Computed values

Compound, Space group, Case, Functional, Remark, Result, experiment
C12H16Cl2CuN4O2, P-1, -, r2SCAN, -, largest spin moment on one atom 0.604 μB, -
VOF2 (vanadium oxydifluoride), Pnn2, -, r²SCAN+D3(BJ)-ATM, -, largest spin moment on one atom 0.816 μB, -
NaBe4As3, P4/mmm, "neutral H interstitial, 64-atom cell", AM05, "doubtful: differences from other cells or methods may come from unequal k-meshes, smearings or other settings", largest spin moment on one atom 0.213 μB, -
CsLiMnTe2, I-4m2, -0.8% biaxial strain in the (001) plane, MS-B86bl, not the ground state, "largest spin moment on one atom 4.398 μB; energy relative to the unstrained cell 0.551 meV/atom; mean in-plane stress, positive in tension -0.329 GPa", -
Cs2NpBr6, Fm-3m, -, LDA+U, -, largest spin moment on one atom 3.446 μB, -
MnGa2Se4 (manganese gallium selenide), I-4, [001] axis strained uniaxially by +0.5%, r2SCAN, -, "largest spin moment on one atom 4.382 μB; median energy of the optical transitions 5.419 eV; energy relative to the unstrained cell 0.067 meV/atom; uniaxial stress, positive in tension 0.157 GPa", "unstrained MnGa2Se4 (I-4): ordered moment = 4.8 μB (for Mn, neutron powder diffraction at 4.2 and 3 K)"
CsVAsPS7, P1, -, TM, -, largest spin moment on one atom 1.744 μB, -
SrNiTeO6, P312, "(11-20) face, slab thickness = 5.0 Å", PBEsol, -, largest spin moment on one atom 0.903 μB, -
CaMnSi2O6, R-3, "uniaxial [11-20] strain of -3%, laterally clamped", LDA, -, largest spin moment on one atom 4.532 μB, -
Ca2RuBiO6, C2/m, -, HSE06, -, largest spin moment on one atom 2.184 μB, -
BaMoPO6, P312, -, LAK, -, largest spin moment on one atom 0.859 μB, -
C6H18Cr2N12, R-3, -, LDA, -, largest spin moment on one atom 2.929 μB, -
K2RuF2Cl4, C2/m, -, r²SCAN+rVV10, -, largest spin moment on one atom 1.297 μB, -
Ag2MnCl4, I-4, -, PBEsol+SOC, -, "largest spin moment on one atom 4.358 μB; largest orbital moment on one atom, in size 0.003 μB", -
OsTlBr6, R-3m, [11-20] axis strained uniaxially by +1.5%, SCAN+rVV10, -, largest spin moment on one atom 1.936 μB, -
CuCl2, -, "sheet, +2.4% uniaxial strain in its plane, at right angles to a shortest lattice vector, other dimensions held", HSE03, -, largest spin moment on one atom 0.617 μB, -